## Ga7CuCa2 (space group P-4m2, tetragonal)
r²SCAN results
reflectance (450 nm): 61 %
reflectance (550 nm): 58 %
reflectance (633 nm): 57 %
reflectance (650 nm): 57 %

## C7H4S3 (space group C2/c, monoclinic)
r2SCAN+rVV10 shifted to the HSE06 gap results
calculated onset above band gap: 0.00 eV
onset of direct absorption at 10 per μm: 2.43 eV
direct absorption at 589 nm: 0.00 per μm
efficiency of an ideal solar cell 0.5 μm thick by direct absorption: 14.3 %

## SrMo2P3O12 (space group P-1, triclinic)
r2SCAN+U results
energy of formation: -2.56 eV per atom

## PtF4 (space group Fdd2, orthorhombic), Li at an interstitial site
r2SCAN with HSE06 band edges results
emission width at 300 K (hole capture at charge 0): 0.35 eV

## PdK2P2S6 (space group Pnma, orthorhombic)
HSE results
calculated least direct gap: 2.24 eV
calculated band gap with spin-orbit coupling: 2.24 eV

## Hf7Cu4S16 (space group R3m, rhombohedral)
r²SCAN results
density: 6.00 g/cm³

## Al2BeO4 (space group Fd-3m, cubic)
r²SCAN results
calculated band gap: 7.64 eV
experimental value: Al2BeO4 (Pnma): band gap = 9.0 eV (single crystal, 300 K, estimate from VUV reflection and luminescence excitation spectra)

## KIBr2 (space group P63/mmc, hexagonal)
LDA results
remark: without LO-TO splitting
top optical phonon: 215 cm⁻¹